First-principles data

Calculations on B20 RhSi (P213) with DFT-HSE06 yield a calculated band gap of 0.00 eV. With DFT-r2SCAN, we obtain for orthorhombic BaZn2SnGe (Imm2) an enthalpy of formation of -0.36 eV atom⁻¹. Calculations on tetragonal W5MoAl2 (P-4m2) with DFT-r2SCAN yield an enthalpy of formation of -0.11 eV atom⁻¹. Calculations on trigonal GaAl2N3 (P3m1) ((0001)-plane biaxial strain: +1%) with DD-r²SCANH yield a calculated band gap of 4.93 eV. Experimentally, GaAl2N3 (alloy, P63mc) has a band gap of 4.87 eV (film, optical transmittance and reflectance). Calculations on K2InPuBr6 (P21/c) with r²SCAN+U yield an absolute value of the spin moment μ_S at the Pu site (SOC included) of 4.64 Bohr magnetons and a total spin magnetic moment with spin-orbit coupling of 4.85 μB per formula unit. Calculations on C4H16Br3CeO4 (P-1) with r²SCAN+rVV10 shifted to the HSE06 gap yield a n(589 nm) at 23° from the b axis of 1.53, a refractive index at 589 nm in a direction 34° from the a axis of 1.56 and a n at 589 nm along the indicatrix axis 41° from the crystallographic c axis of 1.58. Calculations on hexagonal BaZrSi3O9 (P-6c2) with DFT-r2SCAN yield an average Bader volume per Ba atom of 26.7 Å³, an average Bader volume per Zr atom of 9.9 Å³, an average Bader volume per Si atom of 2.8 Å³ and an average Bader volume per O atom of 16.8 Å³. Calculations on F-43m GaAs(110) on R-3m B(11-20) with r²SCAN+rVV10 yield a W_sep of 1.71 J m⁻², a minimum atom–atom distance between film and substrate of 2.00 Å and a potential step due to the interface dipole of 0.256 eV.